Simulation summary

r2SCAN+rVV10 run on CaMgBi₂ [P4/nmm] finished: unscreened Drude ħω_p = 4.83 eV, smallest principal value of unscreened ħω_p = 0.49 eV, lowest plasmon excitation energy = 1.65 eV, energy width of the transparent range above the plasmon = 0.00 eV, solar absorptance of an opaque sample = 49 %, light transmittance τ_v of a 10 nm layer = 35 %
r2SCAN+rVV10 run on kermesite (Sb2OS2) [P-1] finished: elastic constant C11 = 44.5 GPa, elastic constant C12 = 14.4 GPa, elastic constant C13 = 9.4 GPa, elastic constant C22 = 85.2 GPa, elastic constant C23 = 11.5 GPa, elastic constant C33 = 45.2 GPa
DFT-r2SCAN run on Ti₂V₁₀W₃Ag₅ [P4/nmm] finished: volumetric mass density = 9.33 g cm⁻³, cohesive energy of the solid = 4.74 eV atom⁻¹, density of states at the Fermi level = 0.933 per eV per atom
r2SCANh run on CuZn₃InS₅ [P1] finished: theoretical smallest valence-to-conduction band separation at the same k-point = 2.06 eV, theoretical band gap including spin-orbit coupling = 2.05 eV, volumetric mass density = 4.39 g cm⁻³, decomposition energy (negative if stable) = 10 meV per atom
r2SCAN+SOC run on C16H14Cl3N3O [P-1] finished: VB spin splitting = 0.00 meV, k-linear spin-splitting coefficient of the valence band = 0.00 eV Å, spin splitting of the conduction band = 0.00 meV, spin-splitting parameter α of the conduction band = 0.00 eV Å
r2SCAN+rVV10 run on C18H10F4I2OS [P-1] finished: distance to the convex hull = 320 meV per atom, cohesive energy of the solid = 5.03 eV atom⁻¹, volumetric mass density = 2.24 g cm⁻³, ΔH_f (incl. SOC) = -0.186 eV atom⁻¹
DFT-r2SCAN run on ScCo₄Sn [F4̄3m] finished: occupation n_5p per Sn atom = 3.3, barycentre of the filled part of the Sn 5p band referenced to the Fermi energy = -3.88 eV
Meep, on r2SCAN with the gap of HSE06 run on ZnNb₄S₈ [F4̄3m] finished: dense-line contrast of the mask = 97.1 %, reticle-induced offset in best focus between two pitches = 5.2 nm
DFT-HSE06 run on CoAu5 [P4/mmm], (110) surface, 8.1 Å film finished: work function φ = 4.88 eV
r2SCAN+U run on TlNiPuCl₆ [P3̄1c] finished: maximum local spin magnetic moment μ_spin within a sphere = 4.72 μB
DFT-r2SCAN run on La₂Mg₃Sn₄ [Cmce] finished: CIELAB lightness = 79, a* = -1, CIELAB b* = 1, chroma (C*_ab) = 1
r2SCAN+rVV10 and r2SCAN run on HgCd7Te8 [F-43m] finished: position of the strongest Raman peak = 146 cm^-1, percentage of the total Raman spectral area in the strongest line = 30, differential Raman cross section per unit volume of the strongest line = 220 ×10⁻⁹ per cm per sr, total Raman scattering efficiency = 740 ×10⁻⁹ per cm per sr, orientationally averaged clamped-ion permittivity = 8.12
DFT-PBEsol run on Ru2PtAl3 [Cmmm] finished: formation energy per atom = -0.86 eV atom⁻¹
r2SCAN+U run on Sr₂Mn₂SnO₈ [C2/m] finished: energy separation to the next valence band of the same spin = 0.09 eV
r2SCAN+rVV10 run on C₁₀H₁₆ClN₃O₃ [P1̄] finished: hole mass along an axis tilted 22° from [110] = 2.9 m₀, hole mass along an axis tilted 23° from [11̄1̄] = 3.8 m₀, hole eff. mass (13° from c) = 14 m₀
r2SCAN+rVV10 run on monoclinic Nb₂Se(100) on a cubic CuI(110) substrate (remark: this method failed a lab check: work of separation) finished: ideal work of separation = 0.838 J/m2
DFT-PBEsol run on LiVSe₃ [Cm] (remark: doubtful) finished: ⟨ε_∞⟩ = 9.600, direction-averaged n(0) = 3.098
r2SCAN+rVV10 run on KLaSiS₄ [P2₁] finished: average frequency weighted by the K partial VDOS = 100 cm^-1, average frequency weighted by the La partial VDOS = 105 cm^-1, average frequency weighted by the Si partial VDOS = 401 cm^-1, average frequency weighted by the S partial VDOS = 234 cm^-1
r2SCAN+SOC run on Ba(H₂PO₂)₂ [Ccce], n-type carriers finished: thermopower at 600 K for a doping level of 1e+18 cm⁻³ = -555 μV/K, thermopower at 600 K for a doping level of 1e+19 cm⁻³ = -358 μV/K, thermopower at 600 K for a doping level of 1e+20 cm⁻³ = -174 μV/K, thermopower at 600 K for a doping level of 1e+21 cm⁻³ = -65 μV/K
r2SCAN+rVV10 run on Ca₂Ti₂O₅Br₂ [I4/mmm] finished: electron eff. mass (ab plane) = 0.61 m₀
r2SCAN+rVV10 run on AlB2-type YbSi₂(101̄1) on a tetragonal AlInP₂(100) [zincblende (110)] substrate finished: shortest film–substrate distance = 2.59 Å, interface dipole (ID) = -0.92 eV
DFT-r2SCAN run on Al₅InAs₆ [P3̄1m], -3% strain along [11̄00], no Poisson relaxation finished: wavenumber of the lowest-lying optical phonon at the Brillouin zone centre (negative if imaginary) = 59.22 cm^-1
DFT-HSE06 run on Tl₂WO₄ [P1̄] finished: theoretical band-gap energy = 3.88 eV
DFT-PBEsol run on Sr₂Pt₂Al₃ [C2/m] finished: θ_D from the mean sound velocity = 284.0 K
DFT-r2SCAN run on HfPd3Au2 [Cmmm] finished: interband contribution to ε_2 at 3 eV = 17, interband contribution to ε_2 at 5 eV = 8.6
r2SCAN+SOC run on BaMg₅Si₃ [Cmcm], n-type carriers (remark: The undoped crystal's own electrons and holes change the coefficient by 10 μV/K or more up to 10¹⁹ per cm³ at 300 K, up to 10²⁰ at 600 K and up to 10²⁰ at 900 K, and the second set's often at heavier doping and lower temperature too. Those values, of which some even have their sign reversed, hang on the overlap, and on giving electrons and holes the same relaxation time. r2SCAN can close a real gap. HSE06 gives these bands a gap of 0.07 eV) finished: thermopower at 300 K for a doping level of 1e+18 cm⁻³ = 4 μV/K, thermopower at 300 K for a doping level of 1e+19 cm⁻³ = -32 μV/K, thermopower at 300 K for a doping level of 1e+20 cm⁻³ = -104 μV/K, thermopower at 300 K for a doping level of 1e+21 cm⁻³ = -25 μV/K
DFT-r2SCAN run on Ni21Al2B6 [Fm-3m] finished: Bader partial charge averaged over Ni sites = -0.10 e, Bader partial charge averaged over Al sites = 1.92 e, Bader partial charge averaged over B sites = -0.28 e
TM run on RbUO3 [Pm-3m] finished: formation energy per atom = -2.99 eV atom⁻¹ [experiment: formation enthalpy = -3.153 eV/atom (298.15 K, solution calorimetry)]
r2SCAN+U run on CoRhF6 [P-1] finished: m_e* (18° from [11̄1]) = 3.2 m₀, m_e* (21° from [11̄1̄]) = 4.4 m₀
PET-OMat-S (machine-learned potential) run on InGa3AlSb5 [Imm2] finished: formation energy per atom = -0.13 eV atom⁻¹
DFT-HSE06 run on CsPaOsO₆ [Imma] finished: magnitude of the largest Os magnetic moment within atomic spheres = 0.73 μB
PET-MAD-S 1.6 (machine-learned potential) run on Ti₄Zr₃VGe₄ [I4̄2m] finished: incompressibility = 112 GPa